{"compound": "Zn3Cd14La2", "space_group": "R-3m", "method": "r2SCAN", "ΔEf [eV/atom]": -0.2}
{"compound": "MnCaGe", "space_group": "P4/nmm", "method": "PBE", "cell volume per atom [Å³ per atom]": 21, "observed": "volume = 21.68 Å³/atom (diffraction)"}